Calculated properties

r2SCAN predicts that SrMgAu (space group #129) has a nearest-neighbour Mg–Au distance of 2.81 Å and a nearest-neighbour Sr–Au distance of 3.37 Å. r2SCAN gives Mn4GeAs3 (space group #25) a Ge magnetic moment of -0.25 μB. HSE06 predicts that MgNiTi2O6 (space group R3) has a calculated band-gap energy of 4.58 eV. a dielectric-dependent hybrid with spin–orbit coupling predicts that Y0.5Bi0.5GaO3/SrSnO3 on PbTiO3(001) (remark: this method failed a lab check: barrier for electrons) has a conduction band offset ΔEc (positive if lower in the first layer) of -1.266 eV. r2SCAN gives SrPd3Ge2 (space group #74) a Ge quadrupolar coupling magnitude of 33.0 MHz and a Ge NQR frequency ν_NQR (highest line) of 5.42 MHz. r2SCAN+rVV10 gives TlPrTe2 (space group #166) an averaged Tl self-IFC of 25 N/m, an averaged Pr self-IFC of 90 N/m and an averaged Te self-IFC of 66 N/m. r2SCAN predicts that PdAgSn2 (space group #164) has a Vzz(Sn) of 5.22 ×10²¹ V/m² and a tin electric field gradient (EFG) asymmetry parameter of 0.00. r2SCAN+rVV10 gives Sc3Br7Cl (space group Cm) a saturation magnetisation μ_0M_s of 0.038 T and a spin polarisation P(EF) of 100 %. HSE06 with spin–orbit coupling gives Ba2ZrTiN4 (space group P4mm) an intrinsic S at 900 K of -446 μV/K. HSE06 predicts that BaSrAuSb (space group #216) has a calculated band-gap energy of 0.91 eV. r2SCAN+U predicts that CoO2H (space group #166) has an energy above the convex hull of 8 meV/atom and a mass density of 5.03 g/cm3. Experiment gives CoO2H (R-3m) a density of 4.92 g/cm³ (NaHF2 type, X-ray density, X-ray powder diffraction). r2SCAN+rVV10 gives InSn2Bi (space group #160) a number of electrons in occupied 5p states per Sn atom of 2.4, a centre of gravity of the occupied Sn 5p states with respect to the Fermi energy of -2.90 eV, a number of electrons in occupied 6s states per Bi atom of 1.8, a centre of gravity of the occupied Bi 6s states with respect to the Fermi energy of -10.88 eV, a number of electrons in occupied 6p states per Bi atom of 3.0 and a centre of gravity of the occupied Bi 6p states with respect to the Fermi energy of -2.95 eV. r2SCAN+rVV10 gives C20H10F10 (space group #2) a number of electrons in occupied 2p states per C atom of 2.5, a centroid of the occupied C 2p PDOS (E_VBM = 0) of -5.25 eV, a number of electrons in occupied 1s states per H atom of 0.7, a centroid of the occupied H 1s PDOS (E_VBM = 0) of -5.79 eV, a number of electrons in occupied 2p states per F atom of 5.1 and a centroid of the occupied F 2p PDOS (E_VBM = 0) of -6.70 eV. r2SCAN gives Ti5Al2Sb (space group #140) a maximum sphere-projected spin moment of 0.48 μB and a stabilization energy of the best altermagnetic state over the best competing magnetic state of -8.6 meV per magnetic atom. PET-OMAD-S (machine-learned potential) gives Ti4N5 (space group #87) a cell volume per atom of 9.9 Å^3/atom. r2SCAN predicts that Ga2O3 (space group #60) has a G of 108 GPa, a Young's modulus E of 281 GPa, a negative ratio of transverse to axial strain of 0.30, a mass density of 6.63 g/cm3, a bulk modulus of 235 GPa and a universal anisotropy index A^U of 0.26. As measured, Ga2O3 (C2/m) has a Poisson's ratio of 0.31 (single crystal, resonant ultrasound spectroscopy). As measured, Ga2O3 (α, R-3c) has a density of 6.4 g/cm³. As measured, Ga2O3 (β, C2/m) has a shear modulus of 88 GPa (single crystal), a Young's modulus of 261 GPa (single crystal, nanomechanical resonators) and a bulk modulus of 185 GPa (single crystal). r2SCAN gives InAsO3 (space group #160) an ordinary index of refraction no (E ⊥ c) of 1.897 and a refractive index for light polarized along the c axis of 1.846. r2SCAN gives Gd2GaAsO7 (space group Imma) a ΔHf of -2.67 eV/atom. r2SCAN predicts that V3WRe (space group I4mm) has an incompressibility of 262 GPa. r2SCAN gives Fe4Ni (space group Fmmm) a saturation magnetisation μ_0M_s of 2.31 T and a spin polarisation P(EF) of -66 %. In the lab, Fe0.8Ni0.2 (alloy) shows a saturation moment per atom of 2.22 μB. r2SCAN+rVV10 gives the P(i) defect in ordered Hg0.5Cd0.5Te0.5Se0.5 (space group #160) a binding energy for single-P insertion of -1.99 eV, a relaxation volume of one P interstitial of 13.8 Å3 and a Δμ_tot of the cell upon incorporation of a single P atom of 1 μB. r2SCAN+rVV10 gives CsH2I (space group #59) an electron effective mass m* of 1.16 m₀. HSE06 gives NiFe2SiO6 (space group #14) (remark: the magnetic order is undecided) a largest atom-resolved magnetic moment of 3.86 μB, a saturation magnetisation μ_0M_s of 0.21 T and an energy of the lowest non-ferromagnetic order relative to the ferromagnetic state of -168 meV per magnetic atom. r2SCAN gives MgAu6Ge (space group #139) an optical absorption per unit volume of a small spherical particle in water between 400 and 700 nm of 17 μm²/μm³ and an optical absorption per unit volume of a small spherical particle in water between 700 and 1350 nm of 3.5 μm²/μm³.